According to lab measurements, Hf (hcp, P63/mmc, 2 atoms per cell, 298 K) has a unit cell volume of 45 Å³. In the laboratory, CeCuSn (CaIn2 type, P63/mmc, 6 atoms per cell) shows a unit cell volume of 143 Å³. According to lab measurements, CoTe (NiAs type, P63/mmc, Z = 2) has a unit cell volume of 70 Å³. In the laboratory, KTbGeS4 (P21, Z = 2, 298 K, diffraction) shows a unit cell volume of 353 Å³. In the laboratory, Nb3Al2N (cubic, P4332, Z = 4) shows a unit cell volume of 348 Å³. According to lab measurements, LiYMo2O8 (P-1, Z = 2, diffraction) has a unit cell volume of 312 Å³. According to lab measurements, Po (simple cubic, Pm-3m, 1 atom, 298 K, structure marked as uncertain) has a unit cell volume of 37 Å³. In the laboratory, As2Pd (Pa-3, Z = 4, diffraction) shows a unit cell volume of 214 Å³. According to lab measurements, NbRu (P4/mmm, 2 atoms per cell, diffraction) has a unit cell volume of 30 Å³. According to lab measurements, InGaO3 (P63/mmc, 10 atoms per cell, database record of J. Inorg. Nucl. Chem. 30) has a unit cell volume of 114 Å³. According to lab measurements, C10H9NO (P21, 42 atoms per cell, 293 K, diffraction) has a unit cell volume of 423 Å³. According to lab measurements, RbTbS2 (R-3m, hexagonal axes, Z = 3, 293 K, diffraction) has a unit cell volume of 330 Å³. According to lab measurements, HfP (hexagonal, P63/mmc, Z = 4) has a unit cell volume of 143 Å³. According to lab measurements, C8H7NO3 (Pc, Z = 2, 293 K, diffraction) has a unit cell volume of 368 Å³. According to lab measurements, Co2Al5 (Co2Al5 type, hP28, P63/mmc, Z = 4) has a unit cell volume of 388 Å³. In the laboratory, Cu2S (γ, cubic, Fm-3m, Z = 4, 738 K) shows a unit cell volume of 188 Å³. According to lab measurements, La (α, hP4, P63/mmc, 4 atoms per cell, 298 K) has a unit cell volume of 150 Å³. In the laboratory, CuInS2 (chalcopyrite, I-42d, 16 atoms per cell, 298 K) shows a unit cell volume of 339 Å³. In the laboratory, MnH8C2N4Cl2O2 (Iba2, Z = 4, 295 K, diffraction) shows a unit cell volume of 846 Å³. In the laboratory, NaMgF3 (Pnma, Z = 4, 300 K, diffraction) shows a unit cell volume of 226 Å³. In the laboratory, Na3MnF6 (P21/c, Z = 2, diffraction) shows a unit cell volume of 251 Å³. In the laboratory, KV4P7O24 (P-1, 72 atoms per cell, diffraction) shows a unit cell volume of 875 Å³. According to lab measurements, Mg2TiO4 (qandilite, Fd-3m, 56 atoms per cell, powder, 1163 K, high-temperature XRD) has a unit cell volume of 618 Å³. According to lab measurements, CH (P-4n2, Z = 32, 35 K, diffraction) has a unit cell volume of 542 Å³. According to lab measurements, Cs2AgAlF6 (12L elpasolite, Cs2NaCrF6 type, R-3m, hexagonal axes, Z = 6) has a unit cell volume of 1050 Å³. In the laboratory, Sr3InP3 (Pnma, 28 atoms per cell, diffraction) shows a unit cell volume of 769 Å³. In the laboratory, PbTe (rocksalt, Fm-3m, Z = 4, 300 K) shows a unit cell volume of 270 Å³. In the laboratory, K4MgW3O12 (P-1, Z = 2, 293 K, diffraction) shows a unit cell volume of 701 Å³. According to lab measurements, SrRu4As12 (filled skutterudite, Im-3, 34 atoms per cell) has a unit cell volume of 619 Å³. According to lab measurements, LiAsO3 (R-3, hexagonal axes, 30 atoms per cell, diffraction) has a unit cell volume of 284 Å³. In the laboratory, Ni3Sn2S2 (R-3m, hexagonal axes, 21 atoms per cell, powder X-ray diffraction) shows a unit cell volume of 341 Å³. In the laboratory, Fe3Mo3C (cubic M6C, Fd-3m, 112 atoms per cell) shows a unit cell volume of 1380 Å³.